Simulation summary

Co2NiPdPt2 [P4mm, No. 99], +0.75% (001) biaxial strain | r²SCAN | net magnetization 1.03 μB per atom
B3N2P [I-4m2, No. 119], at 12 GPa | vdW-DF3-opt1 | computed minimum direct band gap 1.594 eV
Ga11Y3 [Immm, No. 71] | r²SCAN | hyperbolic bandwidth 0.00 eV | absorptive part ε2 of the interband dielectric function averaged from 800 to 2500 nm 69
KNaPtP2 [Cmcm] | r²SCAN | shear modulus 16.1 GPa | elastic modulus (E) 41.4 GPa | ν 0.29 | mass density 4.61 g/cc | bulk modulus −V(∂P/∂V) 30.5 GPa | universal anisotropy 1.6
WMo3B4 [Imm2] | r²SCAN | ρλ figure of merit along the worst transport axis 14.6 ×10⁻¹⁶ Ω m²
B2 HoHg(110) on top of monoclinic SrNb2O6(101) | r2SCAN+rVV10 with HSE06 band edges (remark: this method failed a lab check: a barrier's change between two metals on one substrate; 4f levels left out) | electron injection barrier 0.232 eV | hole injection barrier 4.28 eV
GeAs2Te4 [R-3m], (10-110) surface, ending in Te over As, from the bulk band edges | HSE | surface ionization potential 4.61 eV
Ta8W [I4/mmm] | r²SCAN | spectral position of the reflectivity minimum 560 nm | reflectance R(λ_dip) 41 %
cubic gallium(III) phosphide | LDA (remark: without LO-TO splitting) | ω_max(Γ) 365 cm⁻¹ [experiment: highest zone-centre phonon 367 cm⁻¹ (zinc blende, Raman spectroscopy)]
tetragonal HfSiS(001)/rhombohedral CdCN2(01-12) | r2SCAN+rVV10 | shortest interatomic distance across the interface 2.43 Å | interface dipole potential 0.72 eV
Ba3OP3Ta [Pnma, No. 62] | r2SCAN+rVV10 shifted to the HSE06 gap | refractive index n (λ → ∞) 2.61 | optical dielectric constant 6.82 | n at 589 nm 3.41 | Δn(λ → ∞) 0.328 | birefringence Δn at 589 nm 1.011 | lowest photon energy with direct absorption coefficient α_dir ≥ 1 μm⁻¹ 1.98 eV
Cl8CuRb3Tl3 [C2/m, No. 12] | r2SCAN+U+rVV10 | net magnetization 0.07 μB per atom
C10Ta9 [P-1, No. 2] | r²SCAN | mass density 13.22 g/cc | cohesive energy 8.27 eV/atom | N(EF) 0.177 per eV per atom
Ir3VZr2 [P63/mmc, No. 194] | r²SCAN | V/N 16.5 Å^3/atom
BaNi2Sb2 [P21/m, No. 11] | r²SCAN | barium electric field gradient (Vzz) 2.07 ×10²¹ V/m² | asymmetry parameter η of the Ba EFG tensor 0.03 | magnitude of CQ(Ba) 11.8 MHz | Ba NQR frequency ν_NQR (highest line) 5.92 MHz
AlRu6Sc5 [Immm, No. 71] | r²SCAN | aluminum electric field gradient (Vzz) -0.34 ×10²¹ V/m² | asymmetry parameter η of the Al EFG tensor 0.54 | magnitude of CQ(Al) 1.20 MHz | Al NQR frequency ν_NQR (highest line) 0.343 MHz
Al4C5Ti2 [R-3m, No. 166] | r²SCAN | Ti-3d N(EF) per eV per Ti atom 0.31 | Al-3p N(EF) per eV per Al atom 0.016 | C-2p N(EF) per eV per C atom 0.24
Ge2Y [Cmmm, No. 65] | r²SCAN | 300 K resistivity of 8-nm-wide square nanowires from r2SCAN, corrected for spin-orbit interaction where applicable 64.9 μΩ·cm | electron transport relaxation time τtr at 300 K (Drude model, r2SCAN, incl. any SOC correction) 6.4 fs | ρph(77 K) from Ziman's formula (r2SCAN, with any SOC correction) 11.68 μΩ·cm | intraband plasma energy at the r2SCAN level 3.64 eV | relative increase in electron-phonon resistivity with temperature at 300 K in r²SCAN (spin-orbit correction included, if any) 0.347 % per K | r2SCAN electrical resistivity anisotropy ratio (max/min, including any SOC correction) 2.00
K2PaS4Y [P2/m, No. 10] | r2SCAN+rVV10 | yttrium electric field gradient (Vzz) 1.40 ×10²¹ V/m² | asymmetry parameter η of the Y EFG tensor 0.00
UO2(H2AsO4)2·H2O [C2/c] | r2SCAN+rVV10 and r2SCAN | Fröhlich coupling constant α for electrons 41.1 | Fröhlich polaron coupling constant for holes 10.8 | mean polar LO phonon energy 49 meV
BrO2SbSr [P21/m, No. 11] | GGA-PBEsol | directional harmonic mean hole mass ⟨1/mh*⟩⁻¹ 1.016 mₑ
Fr2Si4O9 [P-1] | r²SCAN | shear modulus 16 GPa | elastic modulus (E) 39 GPa
BaFe2P2 [I4/mmm] | r²SCAN (remark: In frozen waves, with the same functional and other k-points, the mode nearest to the one at 169 cm⁻¹ lies at 196, so that frequency is doubtful) | Δa/a (%) per 1% ΔV/V 0.31 | linear strain along c (%) per 1% increase in volume 0.39
anhydrite (CaSO4) [Cmcm], electrons | HSE06 with spin–orbit coupling | thermopower at 300 K for a doping level of 1e+18 cm⁻³ -407 μV/K | thermopower at 300 K for a doping level of 1e+19 cm⁻³ -216 μV/K | thermopower at 300 K for a doping level of 1e+20 cm⁻³ -69 μV/K
Cu2O2Sr [I41/amd, No. 141] | r²SCAN (remark: without LO-TO splitting) | ω_max(Γ) 609 cm⁻¹
Sc4MgRuGa2 [R-3m] | r²SCAN | optical dielectric constant (real part, 633 nm) 5.4 | imaginary dielectric function ε2(633 nm) 24
S3Sr2Zn [Pnma, No. 62], Sr-site vacancy (V_Sr), 4c site (0.24, 0.25, 0.96) | r2SCAN with HSE06 band edges (remark: further charges may be stable) | (2+/0) charge transition level above the VBM 0.66 eV | (2+/0) charge transition level below the CBM 2.72 eV | (0/2−) charge transition level above the VBM 1.02 eV | (0/2−) charge transition level below the CBM 2.36 eV
SrO [P63/mmc], started as wurtzite | r2SCAN+D3(BJ) | lowest ω_opt(Γ) (< 0 if imaginary) 125.5 cm⁻¹ | one-third of the trace of the high-frequency dielectric tensor 3.161 | n∞ (orientational average) 1.778 | birefringence (ne − no) 0.005 [experiment: SrO (Fm-3m): refractive index 1.87 (at 589.3 nm, 293 K); SrO (rock-salt, Fm-3m): electronic permittivity 3.2]
GeMgO6Te [P42nm, No. 102], temperature: 300, grain: 20 | Boltzmann equation in PET-MAD, on a structure that the potential relaxed and DFT didn't | direction-averaged κL for 20 nm grains at 300 K from the phonon BTE with an MLIP 6.39 W m⁻¹ K⁻¹
CeRu3Y3 [R3m, No. 160] | r²SCAN | Ce-5d N(EF) per eV per Ce atom 0.36 | Ce-4f N(EF) per eV per Ce atom 0.37 | Y-4d N(EF) per eV per Y atom 0.43 | Ru-4d N(EF) per eV per Ru atom 0.30
Ca8RhSn2 [C2/m, No. 12] | r²SCAN | single-crystal elastic constant C46 3.6 GPa
niccolite (nickel monoarsenide), +1.5% (10-10) biaxial strain | PET-OMat-S (machine-learned potential) (remark: without LO-TO splitting) | ω_max(Γ) 251 cm⁻¹